Simulation summary

compound	space group	case	method	remark	result	measured
Cs5Pb3F11	Ima2	-	r2SCAN	-	volume per atom 24.0 A^3/atom	-
Y₂TeO₆	P321	-	HSE06	-	heat of formation -2.64 eV per atom	-
TiTaGe₂	R3̄m	-	PBE	-	min. optical phonon freq. at Γ (imag. as negative) 134.4 cm-1	-
beta-copper(I) thiocyanate	P6₃mc	-	PBE	-	mass per unit volume 2.86 g cm⁻³; energy relative to competing phases 270 meV atom⁻¹; cohesive energy per atom 4.76 eV per atom	CuSCN (phase not stated): density = 2843 kg/m³ (298 K)
(100) Pd₂GeSi surface	P2₁	slab thickness = 9.8 Å	PBE	doubtful: it includes the strain energy of another functional's geometry	surface energy 0.62 J/m^2	-
3R-calcium disilicide	-	-	AM05	-	density of states N(E) averaged over approximately EF ± 0.2 eV 0.285 states/eV per atom; average Fermi velocity 4.122 10⁵ m/s	-
NaBeP	P4/nmm	-	r2SCAN	-	magnetic moment 0.00 μB per atom	-
HfZrN₂	P6̄m2	-	PBE	doubtful	average Fermi velocity 4.653 10⁵ m/s	-
Sr₂MnPoO₆	P2₁/c	-	r2SCAN+U	-	mass per unit volume 6.67 g cm⁻³; energy relative to competing phases 34 meV atom⁻¹	-
BeTiO3	R3c	-	r2SCAN	-	volume per atom 9.1 A^3/atom	-
Na₂FeO₃	C2	double counting: following, kelvin: 600	PBEsol+DMFT at 600 K, paramagnetic	-	paramagnetic DFT+DMFT gap 1.3 eV; largest PM-state long-lived site magnetic moment along one axis calculated with DMFT 4.6 μ_B; largest equal-time local moment along one axis in DMFT 4.65 μ_B	-
K₂CdSn	Cmcm	start: r²SCAN	G₀W₀@r2SCAN	-	G0W0-corrected r2SCAN minimum direct band gap 0.71 eV; smallest vertical gap minus band gap by single-shot GW on r2SCAN orbitals 0.30 eV	-
Li₂TaNbO₆	R3̄	+3% uniaxial deformation along [112̄0]	HSE06@PBE	-	theoretical smallest direct gap 4.808 eV	-
Ag₂InGa	P4/mmm	-	SevenNet-0 (machine-learned potential)	doubtful: it relaxed to a cell whose proportions differ from the given one's by over 8%	second-order elastic constant C11 66.08 GPa; second-order elastic constant C12 57.30 GPa; second-order elastic constant C13 58.23 GPa; second-order elastic constant C33 81.92 GPa; second-order elastic constant C44 0.30 GPa	-
LiAg₃Mn₂O₆	C2/m	-	PBE	-	magnetic moment 0.00 μB per atom	-
Tl₃PS₄ (thallium tetrathiophosphate)	P4̄2₁c	-	HSE06	-	theoretical minimum direct band gap 2.58 eV	Tl3PS4 (Pnma): band gap = 2.0 eV (from S K emission and absorption edges, error 0.2 eV, X-ray emission and absorption)
WMoTe₄	Pmma	-	the Wannier-Mott model (on r2SCAN's masses and permittivity)	-	Wannier-Mott exciton radius 21.8 Å; exciton binding energy Eb (Wannier–Mott model) 0.024 eV	-
TiRuRhAl	P4mm	-	r2SCAN	-	heat of formation -1.00 eV per atom	-
zinc blende boron arsenide	-	-1.5% (001) biaxial strain	GW (G₀W₀@PBE)	-	theoretical smallest direct gap 3.999 eV	unstrained BAs (zinc blende, F-43m): smallest direct gap = 4.12 eV (300 K, spectroscopic ellipsometry)
LiTl₂InF₆	Fm3̄m	-	HSE06	-	high-frequency dielectric constant 2.85; min ω_opt(Γ) 48 cm-1; frequency of the highest optical mode at the Γ point (LO–TO splitting included) 479 cm-1	-
Pt2CuAl	Fm-3m	-	r2SCAN	-	magnetic moment 0.00 μB per atom	-
BaRu2P2	I4/mmm	-	isotropic Eliashberg theory in r2SCAN	-	superconducting transition temperature from isotropic Eliashberg theory 0.0 K	-
CaF2-type platinum dialuminide	-	-	PBEsol	-	density of states N(E) averaged over approximately EF ± 0.2 eV 0.392 states/eV per atom; average Fermi velocity 9.924 10⁵ m/s; intraband plasma frequency ωp (isotropic average) 7.975 eV; direction-averaged ρλ 8.211 10⁻¹⁶ Ω m²	-
BaNiP	P63/mmc	element: Ni	r2SCAN	-	mean Ni 2p3/2 core-level shift due to screening -0.23 eV	-
LiZnPS₄ (lithium zinc thiophosphate)	I4̄	-	r2SCAN+rVV10	-	mass per unit volume 2.63 g cm⁻³; energy relative to competing phases -2 meV atom⁻¹; cohesive energy per atom 3.52 eV per atom	-
VMoN₂	Imm2	-	PBE	-	volume per atom 9.4 A^3/atom	-
ZrTi2HfN4	P4mm	-	MACE-MPA-0 (machine-learned potential)	-	compression modulus 260 GPa	-
TaNbMo₂	Fm3̄m	-	PBEsol	without LO-TO splitting	highest-frequency Γ mode without LO–TO splitting 250 cm-1	-
SbVC2	R3m	sheet, 3 layers	HSE06	-	theoretical smallest direct gap 1.238 eV	-
MnTcO₃	R3̄	-	r2SCAN+U	-	magnetic energy difference ΔE = E_other − EFM (lowest-energy other order) -174 meV per magnetic atom	-
cubic Laves phase YPt₂	-	-	LDA+SOC	-	density of states N(E) averaged over approximately EF ± 0.2 eV 0.511 states/eV per atom	-
(0001) InGaO₃ surface	R3̄	slab thickness = 4.7 Å	HSE06@PBE	-	theoretical bandgap 2.90 eV	bulk InGaO3 (β-Ga2O3 type, C2/m): band gap = 3.3 eV (approximate)